DFT-r2SCAN gives Na3Ag(PO4)2 [C2/m] a V/N of 11.8 Å3/atom.
DFT-r2SCAN gives C₃K₂LiN₃S₃ [Pna2₁, #33] (remark: without LO-TO splitting) a highest Γ-point phonon frequency of 2124 cm^-1.
DFT-r2SCAN gives TiTaC2 [P4/mmm] (-1% uniaxial strain along [100]) a V/N of 10.6 Å3/atom.
PBE+U predicts that TeZn (at 2 gigapascals) has a V/N of 28.0 Å3/atom. In the lab, TeZn (F-43m) at ambient pressure shows a volume of 28.22 Å³/atom (diffraction).
a fit to the RPA's screening (on r²SCAN's bands) gives Br₆Cs₂Po [Fm3̄m, #225] a screening wavenumber of 1.16 Å⁻¹.
DFT-r2SCAN predicts that LiAgS [Cmme] has a calculated Eg^dir of 2.68 eV.
DFT-r2SCAN predicts that Be₄Ge₄Sc₃ [P3̄m1, #164] has a volumetric mass density of 4.45 g/cm³, a decomposition energy (negative if stable) of 55 meV per atom, an energy of cohesion of 4.38 eV/atom and a density of states at the Fermi level of 0.34 per eV per atom.
PET-OMAD-S (machine-learned potential) predicts that AlCTiW [P6̄m2, #187] has a lowest ω_opt(Γ) (< 0 if imaginary) of 67.68 cm^-1.
DFT-HSE06 predicts that AuS₃Ta [Cmcm, #63] has a calculated bandgap of 0.29 eV.
DFT-PBEsol gives a (001) slab of PdSSe [P2₁/c, #14] (film thickness 5.6 Å) an average nearest-neighbor distance of 2.236 Å, a separation of the film's two opposite outermost atomic planes of 4.732 Å and a shortest interatomic distance of 2.028 Å.
DFT (LDA) predicts that BGaP2 [P-4m2] has a θD^el of 628.6 K.
DFT-PBEsol predicts that the (11-20) surface of MgS2 [R-3m] (9.8 Å film) has a specific surface energy of 0.65 J/m2.
r²SCAN+rVV10 with independent particles and HSE06's gap gives KNaLuF5 [C2221] (gap: HSE06, wavelength: 589, thickness: 500) an electronic contribution to the relative permittivity at the independent-particle level of 2.05.
DFT-HSE06 gives Cd₂GaS₄Y [P3̄m1, #164] a calculated Eg^dir of 1.98 eV, a volumetric mass density of 4.28 g/cm³ and a decomposition energy (negative if stable) of 108 meV per atom.
DFT-r2SCAN gives L12 ScAl3 [Pm-3m] (at 5 GPa) an electrical resistivity at 300 K of 5.2 uOhm cm.
DFT-r2SCAN gives Li2AuGa [F-43m] a volumetric mass density of 7.93 g/cm³, an energy of cohesion of 2.88 eV/atom and a density of states at the Fermi level of 0.28 per eV per atom.
RPBE predicts that a neutral Cd-on-Mg antisite (site 2 of 3) in Mg5CdO6 [C2/m] (36-atom cell, from the pure elements) (remark: doubtful: it includes the strain energy of another functional's geometry) has a formation energy of 3.91 eV.
PET-OMAD-S (machine-learned potential) gives PbF2 [Fm-3m] (at 20 GPa) an isotropic aggregate VP of 4.475 km s⁻¹, a polycrystalline shear wave velocity of 1.356 km s⁻¹ and a θD^el of 189.4 K. When PbF2 (fluorite, Fm-3m) at ambient pressure is measured, the longitudinal speed of sound is 3.431 km/s (300 K, Hill average of single-crystal elastic constants, ultrasonic pulse), the transverse speed of sound is 1.7 km/s (298 K, Hill average of single-crystal elastic constants, resonance) and the Debye temperature is 218.8 K (298 K, from elastic constants, from room-temperature elastic constants, Hill average, resonance).
DFT-PBEsol predicts that Cl₂IK₃ [P6̄m2, #187] has an orientationally averaged effective hole mass (harmonic average) of 0.966 mₑ.
DFT-PBE gives H₂Na₂O [P2/m, #10] a net magnetization of 0.00 Bohr magnetons per atom.
r²SCAN+rVV10 gives BrH₂ISr₂ [P4mm, #99] an E_f of -1.50 eV/atom.
MACE-MPA-0 (machine-learned potential) gives AlB2N2P [P3m1] a bulk modulus B of 207 GPa.
DFT-r2SCAN gives ZrCo3B2 [P6/mmm] (no spin) a V/N of 10.1 Å3/atom. As measured, ZrCo3B2 (P6/mmm) has a volume of 10.39 Å³/atom (diffraction).
DFT-PBEsol gives Cu₂LiZn [Fm3̄m, #225] an E_f of -0.09 eV/atom.
r²SCAN+rVV10 predicts that AsCdPd₅ [P4/mmm, #123] has an E_f of -0.42 eV/atom.
DFT-PBEsol predicts that Cl₂Zn [P3₁21, #152] has a net magnetization of 0.00 Bohr magnetons per atom.
DFT-HSE06 predicts that GaAlN2 [P3m1] has a net magnetization of 0.00 Bohr magnetons per atom.
DFT-HSE06 predicts that Ga₂InO₆Sc [R3, #146] (under biaxial strain of -2% in the (0001) plane) has a calculated bandgap of 4.74 eV.
r²SCAN+rVV10 gives TiOSe [R-3m] a volumetric mass density of 5.13 g/cm³, a decomposition energy (negative if stable) of 68 meV per atom and an energy of cohesion of 5.76 eV/atom.
DFT-r2SCAN predicts that MgO₃V [R3c, #161] has a volumetric mass density of 4.16 g/cm³, a decomposition energy (negative if stable) of 52 meV per atom and an energy of cohesion of 5.74 eV/atom.
r²SCAN+U gives Ga2Cr3O8 [R-3m] a maximum local moment m_max of 2.26 μ_B, a net magnetization of 0.69 T, a spin polarization ratio at the Fermi energy (absolute value) of 100 % and a min(E_non-FM) − EFM of 6 meV per magnetic atom.
DFT-HSE06 predicts that KN₃Si₂ [Cmc2₁, #36] has a net magnetization of 0.00 Bohr magnetons per atom.